DFT results

r²SCAN-L gives tetragonal Ba2Ta5O9 in P4/mmm, no. 123 a DOS near EF (about ±0.4 eV) of 0.150 states/eV per atom.
rMS-RPBEl gives tetragonal CeCr2CSi2 in P4/mmm, no. 123 a DOS near EF (about ±0.4 eV) of 1.023 states/eV per atom.
TASK predicts that an I_{Se} center (site 4 of 7) in trigonal Hf3Ta2S3Se7 in P3m1, no. 156 (1 out of 21) has a DOS near EF (about ±0.4 eV) of 0.329 states/eV per atom.
optB88-vdW gives trigonal Pt4S2Se5Te in P3m1, no. 156 (biaxial ε∥ = +1.5%, (0001) plane) a DOS near EF (about ±0.4 eV) of 0.283 states/eV per atom.
r²SCAN-L gives spinel MgV2O4 in Fd-3m (remark: not the ground state) a DOS near EF (about ±0.4 eV) of 0.544 states/eV per atom, a spin polarisation in the vicinity of the Fermi level of 96.38 % and a largest atomic spin magnetic moment of 1.824 μB. When it is measured, the ordered moment is 0.47 μB (for V, the component along c, at a low temperature, by neutron diffraction, on a single crystal).
TM predicts that a neutral Pd_{i} center in tetragonal MgPd7Te2 in I4/mmm, no. 139 (supercell size: 30 atoms) has a DOS near EF (about ±0.4 eV) of 0.479 states/eV per atom.
PBEsol predicts that tetragonal MoMn3Pd12 in P4/mmm, no. 123 (under 1.5 GPa) has a DOS near EF (about ±0.4 eV) of 0.869 states/eV per atom, a spin polarisation in the vicinity of the Fermi level of 20.37 % and a largest atomic spin magnetic moment of 3.771 μB.
r²SCAN-L gives monoclinic V10Mo in C2/m, no. 12 a DOS near EF (about ±0.4 eV) of 1.514 states/eV per atom.
OFR2 gives cubic Rb2OsF6 in Fm-3m, no. 225 a DOS near EF (about ±0.4 eV) of 0.464 states/eV per atom, a spin polarisation in the vicinity of the Fermi level of -99.90 % and a largest atomic spin magnetic moment of 1.540 μB.
PBEsol predicts that a neutral V_{K} center in rhombohedral KCd4As3 in R-3m, no. 166 (supercell size: 32 atoms) has a DOS near EF (about ±0.4 eV) of 0.228 states/eV per atom.
HISS predicts that Mo substituting for Nb (3-fold site) in HfNb2WC3 in R3m (1 in 14) has a DOS near EF (about ±0.4 eV) of 0.169 states/eV per atom.
r²SCAN+D3(BJ) predicts that a neutral S_{Mo} center (site 2 of 2) in monoclinic VMo2NbS8 in Cm, no. 8 (supercell size: 24 atoms) has a DOS near EF (about ±0.4 eV) of 0.392 states/eV per atom.